First-principles data

Ni₃Pt₃Al₂ [Pmmm, orthorhombic] / r²SCAN / magnetisation μ0M: 0.20 T / spin polarization at the Fermi level: -52 %
KBaOsO₄ [I4mm, tetragonal] / HSE06 / calculated band gap Eg: 2.12 eV
SnBiSb2 [R-3m] / r2SCAN+rVV10 / interband ε2 at 3 eV: 2.4 / interband ε2 at 5 eV: 0.81
Nb2Ir2GaSb [I-42d], interstitial H / r2SCAN with HSE06 band edges / transition level ε(+1/0) measured from the VBM: 0.97 eV / transition level ε(+1/0) measured down from the CBM: 0.01 eV
β-GaS [P6₃/mmc, hexagonal] / r2SCAN+rVV10 / largest eigenvalue of κ_lat (r2SCAN, phonon BTE, T = 300 K): 40.27 W/m·K
TaNiSi [F-43m, cubic], +1% (001) biaxial strain / LDA / DOS within ~0.2 eV of EF: 0.738 states/eV per atom / ⟨vF⟩: 3.833 10⁵ m/s / elastic strain energy: 2.784 meV per atom / ⟨σ∥⟩ (tension positive): 3.113 GPa
ordered Hf₀.₅Ti₀.₅Pd₃ [P4/mmm, tetragonal] / r²SCAN / average QTAIM atomic volume of Hf: 12.3 Å³ / average QTAIM atomic volume of Ti: 9.8 Å³ / average QTAIM atomic volume of Pd: 16.7 Å³
Mo(110) deposited on ScPO₄(100) (zircon type) / r2SCAN+rVV10 with HSE06 band edges / n-type SBH: 1.92 eV
CsNaHfF₆ [P-31c, trigonal] / r²SCAN / bandgap pressure coefficient αP: 84.9 meV/GPa / calculated ∂Eg/∂(ln V): -1.68 eV / calculated V(∂Eg^dir/∂V): -1.68 eV / B: 19.8 GPa
LiScPtIn [F-43m, cubic] / r²SCAN / λ_dip (reflectance): 490 nm / reflectivity at the dip wavelength: 43 %
RbErZnTe₃ [Cmcm, orthorhombic] / r2SCAN+rVV10 / zz component of the Rb electric-field-gradient tensor in its principal axis system: 0.58 ×10²¹ V/m² / EFG asymmetry parameter η at the Rb site: 0.40 / magnitude of the Rb quadrupole coupling constant: 1.86 MHz / Rb NQR frequency ν_NQR (highest line): 0.956 MHz / zz component of the Zn electric-field-gradient tensor in its principal axis system: -2.63 ×10²¹ V/m² / EFG asymmetry parameter η at the Zn site: 0.63
C₁₂H₁₄N₂NiO₄ [C2/c, monoclinic] / r2SCAN+rVV10 shifted to the HSE06 gap / refractive index for 589 nm light polarised parallel to the b-axis: 1.65 / refractive index (589 nm, nearly ⊥ ab plane): 1.72 / RI at 589 nm (vibration direction 8° from a): 1.79
K₄P₄O₈N₄H₄·4H₂O [P2₁/c, monoclinic] / r²SCAN / electron DOS mass mde: 0.56 m0 / effective density of states for electrons at T = 300 K: 1.1e+19 cm⁻³ / gap to the next-higher conduction band: 0.79 eV / hole eff. mass: 46 m0 / mdh*: 17 m0 / effective valence band density of states (300 K): 1.8e+21 cm⁻³
Mg2ZnO3 [Cmc21] / a hybrid's calculation of manganese's light (HSE06 ΔSCF on r2SCAN+U's structure, scaled to measurement) / photon energy of Mn(II) emission: 2.32 eV
Ca₂Hf₇O₁₆ [R-3, rhombohedral] / HSE06, of the electrons alone, at long wavelengths / birefringence Δn: 0.015 / refractive index: 1.998
LuPtAu2 [Pmmn] / r²SCAN / magnetization M: 0.00 μ_B/atom
Zr2Pt2GaBi [I-42d], +1% biaxial strain in the (110) plane / HSE06 / volume per atom: 21.4 Å3/atom
MgCdZn2O4 [P-42m] / PBEsol (remark: without LO-TO splitting) / highest optical phonon frequency at Γ: 513 cm^-1
Ag₂CdSnTe₂Se₂ [Fmm2, orthorhombic] / HSE06+SOC / number density of carriers of each sign without doping at 300 K: 2.3e+15 cm⁻³ / number density of carriers of each sign without doping at 600 K: 2.6e+17 cm⁻³ / number density of carriers of each sign without doping at 900 K: 1.9e+18 cm⁻³
YHCl₂ [P6₃/mmc, hexagonal], -0.5% [1-100] uniaxial strain / LDA / direction-averaged hole mass mh (harmonic mean): 1.631 m0
Ti2TeSe6 [C2/m], electrons / HSE06+SOC / peak relaxation-time-normalized power factor at 300 K: 23 ×10¹⁰ W/(m K² s) / peak relaxation-time-normalized power factor at 600 K: 44 ×10¹⁰ W/(m K² s) / peak relaxation-time-normalized power factor at 900 K: 57 ×10¹⁰ W/(m K² s)
CoPd₃As₂ [P-62m, hexagonal] / r²SCAN / bulk modulus B0: 168 GPa
ε′-Mg₅₄Ag₁₇ / r²SCAN / real part of the relative permittivity at 633 nm: -26 / optical dielectric constant (imaginary part, 633 nm): 18
Cs₄RbAu₄ [I4/m, tetragonal] / r²SCAN / theoretical density: 4.98 g cm⁻³ / energy above the convex hull of competing phases: 64 meV per atom / cohesive energy: 2.17 eV/atom / density of states at the Fermi level: 0.44 per eV per atom
SrHfNb₂O₈ [P-3m1, trigonal] / PBEsol / min. optical phonon freq. at Γ (imag. as negative): -63.97 cm^-1 / mean high-frequency relative permittivity: 3.683 / isotropically averaged refractive index n(λ → ∞): 1.919 / ne − no: -0.049
Sc₅Zr₃N₈ [R-3m, rhombohedral] / the RPA on formation and cohesion (on r2SCAN's orbitals) (remark: from hcp Zr) / compound formation energy from RPA total energies: -2.02 eV/atom
Mn₆Ga₂C [P4/mmm, tetragonal] / r²SCAN / Mn-3d N(EF) per eV per Mn atom: 0.56 / Ga-4s N(EF) per eV per Ga atom: 0.033 / Ga-4p N(EF) per eV per Ga atom: 0.22 / C-2p N(EF) per eV per C atom: 0.20
ordered Sc₀.₃₇₅In₀.₃₇₅Ga₀.₂₅N [C2/m, monoclinic], neutral In-site vacancy (site 2 of 2), calculated in a cell of 48 atoms / r2SCAN+D3(BJ)-ATM / calculated width of the largest electronic gap close to EF: 1.892 eV / calculated highest occupied to lowest unoccupied eigenvalue gap: 0.000 eV
TiV₅Al₂C₄ [P3m1, trigonal] / r²SCAN / volume per atom: 11.2 Å3/atom
ScNbO₄ [C2/c, monoclinic], (010) surface, 10.5 Å thick / HSE06 (remark: doubtful: the cells may differ in a second way, such as a distortion that only some of them made, so their differences needn't come from the stated change) / calculated min. direct gap: 5.014 eV [experiment: bulk ScNbO4 (monoclinic wolframite-type, P2/c): band gap = 4.8 eV (powder, UV-vis diffuse reflectance)]
Zr3FeB7 [Cmcm] / r²SCAN / average Bader charge of Zr: 1.65 e / average Bader charge of Fe: 0.41 e / average Bader charge of B: -0.76 e
γ-Ge3N4 [Fd-3m] / r2SCAN, harmonic / softest optical mode frequency at the Γ point (r2SCAN, negative for an unstable mode): 155 cm^-1 / highest q = 0 phonon frequency from the analytic part of the r2SCAN dynamical matrix: 853 cm^-1 / min. cell-doubling phonon freq. (r2SCAN, imaginary as negative): 131 cm^-1 / frequency of the most unstable phonon mode from r2SCAN (negative, or 0 if all modes are stable): 0 cm^-1 / highest lattice vibrational frequency from the r2SCAN meta-GGA: 856 cm^-1 / average phonon frequency (r2SCAN): 463 cm^-1 [experiment: highest zone-centre phonon = 856 cm⁻¹ (powder, Raman spectroscopy)]